Simulation summary

| compound | symmetry | system | lab value | theory | remark | result |
|---|---|---|---|---|---|---|
| ZnC4H4Se4 | C2, no. 5 | - | - | r²SCAN | doubtful | reciprocal of the direction-averaged inverse hole effective mass 2.277 mₑ |
| chalcopyrite GaCuS2 | I-42d, no. 122 | - | hole mass = 0.69 m_e (single crystal, Hall-effect analysis) | GLLB-SC | - | reciprocal of the direction-averaged inverse hole effective mass 0.498 mₑ |
| Cu3GaSc2O6 | C2/m, no. 12 | - | - | PBEsol | doubtful: it relaxed to a cell whose proportions differ from the given one's by over 8% | reciprocal of the direction-averaged inverse hole effective mass 2.779 mₑ; GH 48.17 GPa; E_VRH 130.7 GPa; maximum zone-centre vibrational frequency of the computational cell 692.6 1/cm; E_mix (ref. ScCuO2 and GaCuO2, both R-3m) 27.69 meV/atom; Poisson's ratio νH in the Hill approximation 0.357 |
| ordered Sc0.5Al0.25Ga0.25N | Pm, no. 6 | superlattice with a 1 + 1 repeat | - | LDA | - | reciprocal of the direction-averaged inverse hole effective mass 1.399 mₑ |
| CsBr2F | P4/mmm, no. 123 | - | - | HSE06 | doubtful | reciprocal of the direction-averaged inverse hole effective mass 2.067 mₑ |
| Ga4CdSe7 | C2/c, no. 15 | - | - | r²SCAN | doubtful | reciprocal of the direction-averaged inverse hole effective mass 0.444 mₑ |
| SnBi2SrO6 | R3, no. 146 | under biaxial strain of -2.4% in the (10-10) plane | - | r²SCAN | doubtful | reciprocal of the direction-averaged inverse hole effective mass 4.937 mₑ |
| Be2Si2BiSb3 | C2, no. 5 | - | - | r²SCAN | - | reciprocal of the direction-averaged inverse hole effective mass 0.195 mₑ; maximum zone-centre vibrational frequency of the computational cell 496.7 1/cm; E_mix (ref. BeSiSb2 and BeSiBi2, both I-42d) 1.175 meV/atom |
| C10H8I2N2Pt | C2/c, no. 15 | at a pressure of 1.5 GPa | - | rVV10 | doubtful: the cell may not be fully relaxed | reciprocal of the direction-averaged inverse hole effective mass 2.707 mₑ |
| C10ZnMn2O10 | P-1, no. 2 | - | - | r2SCAN+rVV10 | - | reciprocal of the direction-averaged inverse hole effective mass 4.258 mₑ |
| MgGeO2 | I4mm, no. 107 | - | - | LDA (VWN) | - | reciprocal of the direction-averaged inverse hole effective mass 1.021 mₑ |
| NbScMg2O6 | Fm-3m, no. 225 | - | - | r²SCAN | doubtful | reciprocal of the direction-averaged inverse hole effective mass 1.537 mₑ |
| Sc2CdO4 | Fd-3m, no. 227 | - | - | v2-sregTM | doubtful | reciprocal of the direction-averaged inverse hole effective mass 0.909 mₑ |
| Pb5GeO8 | P-1 | - | - | r2SCAN+rVV10 | doubtful | reciprocal of the direction-averaged inverse hole effective mass 2.206 mₑ |
| Bi2SeO6 | Ccce, no. 68 | - | - | PBEsol | doubtful | reciprocal of the direction-averaged inverse hole effective mass 1.536 mₑ |
| chalcopyrite ZnSiAs2 | I-42d | +3.6% uniaxial strain along [001], other dimensions held | - | PBEsol | - | reciprocal of the direction-averaged inverse hole effective mass 0.137 mₑ; E(ε) − E(0) 9.321 meV/atom; σ (uniaxial, tension positive) 3.922 GPa |